Calculated properties

[PET-OMat-S (machine-learned potential)] epsilon-TaN (space group P6̄2m, hexagonal), (0001) plane strained biaxially by +1.6%: frequency of the lowest Γ-point optical mode (negative values denote imaginary frequencies) = 151.9 cm⁻¹
[HSE06+SOC] tetragonal Ga2 Ge1 Te1 (space group I4̄2d, tetragonal), electrons: thermopower at 300 K for a doping level of 1e+18 cm⁻³ = -226 uV/K, thermopower at 300 K for a doping level of 1e+19 cm⁻³ = -179 uV/K, thermopower at 300 K for a doping level of 1e+20 cm⁻³ = -88 uV/K, thermopower at 300 K for a doping level of 1e+21 cm⁻³ = -38 uV/K
[hybrid DFT (HSE06)] trigonal B2 P1 Sb1 (space group P3m1, trigonal): calculated minimum direct band gap = 1.311 eV
[hybrid DFT (HSE06)] monoclinic I6 In1 Zr1 (space group C2, monoclinic): largest unsigned sphere-projected magnetic moment among indium sites = 0.24 μ_B, largest unsigned sphere-projected magnetic moment among zirconium sites = 0.22 μ_B
[r2SCAN+DMFT at 600 K with a fixed double counting, paramagnetic, from the conductivity under 0.5 eV] tetragonal Fe1 Ge1 Mg1 (space group P4/nmm, tetragonal): DMFT plasma frequency from the optical conductivity below 0.5 eV = 2.96 eV
[DFT (r2SCAN)] Mg3CuSi2 (space group Pnma): zz component of the Cu electric-field-gradient tensor in its principal axis system = 5.20 ×10²¹ V/m², electric field gradient asymmetry η at the copper nucleus = 0.06, magnitude of the Cu quadrupole coupling constant = 27.7 MHz, maximum copper nuclear quadrupole resonance (NQR) frequency = 13.9 MHz
[r2SCAN+D3(BJ)] triclinic C₆H₅BrN₂ (space group P1̄, triclinic): crystallographic density D_x = 1.808 g cm⁻³, avg. NN distance r_NN = 1.183 Å, a = 6.463 Å, unit cell dimension b = 7.564 Å, unit-cell parameter c = 8.211 Å, first-shell ⟨d⟩ at the Br site = 2.081 Å
[DFT (r2SCAN)] Rb2K4AuO (space group P1): distance between the nearest potassium and oxygen atoms = 2.59 Å, distance between the nearest rubidium and oxygen atoms = 2.75 Å, distance between the nearest potassium and gold atoms = 3.34 Å
[r2SCAN with HSE06 band edges] HfS2 (space group Fd-3m), S vacancy (remark: further charges may be stable): transition level ε(+1/+2) measured from the VBM = 1.42 eV, transition level ε(+1/+2) measured down from the CBM = 0.02 eV, transition level ε(0/+1) measured from the VBM = 1.43 eV, transition level ε(0/+1) measured down from the CBM = 0.00 eV
[DFT (r2SCAN)] orthorhombic Ni1 Zn2 (space group Cmcm, orthorhombic): Ni 3d projected DOS at the Fermi level (states/eV per Ni atom) = 0.40, Zn 3d projected DOS at the Fermi level (states/eV per Zn atom) = 0.008
[DFT (r2SCAN)] cubic Li1 Mg2 Tl1 (space group Fm3̄m, cubic), (100) face, outermost layer LiTl, subsurface 2 Mg: work function Φ = 3.56 eV
[DFT (r2SCAN)] rhombohedral Er1 K1 O2 (space group R3̄m, rhombohedral), at 300 kelvin: lattice component of thermal conductivity (κ_l) = 10 W/m·K, lattice thermal conductivity κ_pure of isotopically pure material = 10 W/m·K, lattice thermal conductivity of a polycrystal with 100 nm grains = 6.9 W/m·K, lattice component of thermal diffusivity = 4.4 mm²/s, volumetric specific heat at constant volume = 2.29 MJ/(m³ K), anharmonic phonon line width in % of frequency (heat-capacity-weighted average) = 1.9
[DFT (r2SCAN)] Ta4Cr3 (space group P6/mmm): magnetic moment = 0.03 μB per atom
[DFT (r2SCAN)] D019 ZrNi₃ (space group P6₃/mmc, hexagonal): percent change in lattice parameter a per 1% change in volume = 0.36, percent change in lattice parameter c per 1% change in volume = 0.29
[r2SCAN+rVV10] trigonal ordered Mg₀.₅Cd₀.₅Te (space group P3m1, trigonal), (112̄0) face: surface ionization potential = 5.81 eV
[r2SCAN+U shifted to the HSE06 gap] trigonal Co1 Cr1 F6 Na1 (space group P3̄1c, trigonal): index of refraction at 589 nm for light polarized perpendicular to the c-axis = 1.52, index of refraction for c-polarized light (589 nm) = 1.47
[DFT (r2SCAN)] Ca2Ni4PtGe3 (space group P-4m2): spectral width of the hyperbolic regime = 0.00 eV, ⟨ε_2^inter⟩ (800–2500 nm) = 28
[DFT-PBEsol] B19 TiPt (space group Pmma, orthorhombic), (110) face, 7.1 Å thick film: N(E) within ~0.2 eV of E_F = 0.910 states/eV per atom
[DFT (r2SCAN)] Mg2Rh4Ga3 (space group C2/m): L* = 77, CIELAB red-green coordinate a* = -1, CIE b* = 3, chroma (C*_ab) = 3
[DFT (r2SCAN)] tetragonal Rh5 Sc4 Y1 (space group P4/mmm, tetragonal) (remark: metallic, and in good metals electrons carry most of the heat): ratio of bulk modulus to shear modulus = 2.65, longitudinal wave speed c_L = 5.33 km/s, shear-wave speed c_s = 2.67 km/s, average sound speed v_avg = 2.99 km/s, Debye temperature = 345 K, amorphous limit of the lattice thermal conductivity = 0.89 W/m·K
[DFT (r2SCAN)] V2Al3 (space group C2/m), +2% uniaxial strain along [001]: frequency of the lowest Γ-point optical mode (negative values denote imaginary frequencies) = 195.1 cm⁻¹
[DFT-PBEsol] tetragonal Hf2 Ru1 Zn1 (space group P4/mmm, tetragonal), (110) face, 6.8 Å thick film: surface formation energy = 1.99 J m-2
[hybrid DFT (HSE06)] monoclinic Al2 O4 Sr1 (space group C2, monoclinic): calculated minimum direct band gap = 6.046 eV [lab value: Al2 O4 Sr1 (P21): optical gap 6.5 eV (onset of fundamental absorption in VUV spectra)]
[DFT (r2SCAN)] α-V₂O₅: calculated bandgap energy = 2.18 eV [lab value: band gap 2.1 eV]